Within HSE06, Cs2Na2NpSe4 [C2/m, #12] is found to have a calculated lowest direct bandgap of 2.26 eV. Within HSE06, CaZn2(PO4)2 [P-1, #2] is found to have a calculated lowest direct bandgap of 5.94 eV and a calculated band gap with SOC of 5.89 eV. Within HSE06+D3, CsBi3Se5 [Pnma] is found to have a calculated lowest direct bandgap of 1.59 eV. Na2MgPo2 [Ibam, #72] was studied in r²SCAN+rVV10, where its calculated lowest direct bandgap equals 1.69 eV and its calculated band gap with SOC equals 1.04 eV. Within GW (G0W0@r²SCAN), BaSbO2Cl [Cmcm] is found to have a calculated lowest direct bandgap of 4.85 eV, a quasiparticle residue at the top of the valence band of 0.79, a quasi-particle pole strength at the conduction band bottom of 0.83, a calculated band gap with SOC of 4.83 eV and a calculated E_g^dir (with SOC) of 4.84 eV. Within HSE06, KTl2VCl6 [R-3, #148] is found to have a calculated lowest direct bandgap of 2.86 eV and a calculated band gap with SOC of 2.76 eV. Ca(BF4)2 [C2/m, #12] was studied in r²SCAN+rVV10, where its calculated lowest direct bandgap equals 9.28 eV. Within HSE06, Ag2GeS3 [Cmc21, #36] is found to have a calculated lowest direct bandgap of 1.80 eV. Measurements on it find a smallest direct gap of 2.13 eV (powder, UV-vis diffuse reflectance).